Calculated properties

melt-quenched amorphous As23Ge12Sb25Se40; DFT-r2SCAN (remark: a learned potential made the glass); low-frequency dielectric constant: 16.108
SrCaLa2Co in P4/mmm; DFT-r2SCAN; width of the hyperbolic frequency range: 0.00 eV; mean imaginary part of the interband dielectric function from 800 to 2500 nm: 31
Y3Mn2Sb3O14 in R-3m; DFT-HSE06; ε_∞: 3.85; refractive index: 1.96; birefringence: 0.004; below-gap reflectance: 0.105; electronic polarizability: 31.7 Å³ per formula unit
MoSi2Ti3 in #164; SCAN+rVV10 (remark: doubtful: it includes the strain energy of another functional's geometry); formation enthalpy: -0.59 eV/atom
AuSb4U2 in #115; r2SCAN+rVV10; nearest-neighbour Au–Sb distance: 2.73 Å; first-neighbor distance r(Sb–Sb): 3.10 Å; nearest-neighbour U–Sb distance: 3.19 Å
BiCa2F in #14; r2SCAN+rVV10; electron density-of-states effective mass: 0.78 m_0; effective density of states at the conduction band edge at 300 K: 1.7e+19 per cm³; energy separation to the next conduction band: 0.00 eV; hole effective mass: 0.57 m_0; density-of-states mass m_d* for holes: 1.3 m_0; effective valence band density of states (300 K): 3.9e+19 per cm³
Li3P7 in P212121, C on P's site, site 4a at 0.03 0.93 0.23; r2SCAN with HSE06 band edges; (+1/0) donor level above the valence band: 0.47 eV; donor ionization energy (+1/0): 2.07 eV; acceptor ionization energy (0/-1): 0.63 eV; (0/-1) acceptor level below the conduction band: 1.91 eV
PdS in #194, -1% biaxial strain in the (0001) plane; DFT (LDA) (remark: without LO-TO splitting); highest phonon wavenumber at q = 0 (without LO–TO splitting): 246 cm^-1 [experimental value: unstrained PdS (tetragonal PdS, P42/m): highest zone-centre phonon 400.1 cm⁻¹ (ceramic, 10 K, Raman scattering)]
CuFe2Zr6 in #71; DFT-r2SCAN; mean atoms-in-molecules (AIM) basin volume for Zr: 18.4 Å3; mean atoms-in-molecules (AIM) basin volume for Fe: 20.1 Å3; mean atoms-in-molecules (AIM) basin volume for Cu: 22.8 Å3
Ta3NbCo4Si4 in P-43m; DFT-r2SCAN (remark: doubtful); hole effective mass (harmonic mean over directions): 0.634 m_0
ordered CuGaSe1.5S0.5 in #5, gallium vacancy defect; r2SCAN with HSE06 band edges (remark: further charges may be stable); unpaired electron count at charge -1: 2; unpaired electron count at charge -2: 1; unpaired electron count at charge -3: 0.00
Fe4Pd15Sn in P4/mmm; DFT-r2SCAN; mean Bader effective charge Q_B of Fe: 0.85 e; mean Bader effective charge Q_B of Pd: -0.28 e; mean Bader effective charge Q_B of Sn: 0.87 e
La2Zn in #123; DFT-PBEsol; elastic modulus C33: 48.50 GPa; elastic modulus C44: 34.65 GPa; unscreened plasma energy averaged over polarisation directions: 3.784 eV; basal-plane Drude plasma energy ħω_p: 4.035 eV; ħω_p,c: 3.225 eV; mean ρ_0 × λ over crystal directions: 13.70 10⁻¹⁶ Ω m²
AuCuAgS2 in P4/mmm, 1 + 1 superlattice; PBEsol+SOC; electronic DOS in a window of about ±0.4 eV centered on the Fermi energy: 0.221 states/eV per atom
Ta2C(0001) (P-3m1)/MgO2H2(0001) (P-3m1) junction, fit 2; r2SCAN+rVV10; d_min (film–substrate): 2.08 Å; interface dipole potential step ΔV: 3.40 eV
Au3Tm in #59; vdW-DF2; formation enthalpy: -0.78 eV/atom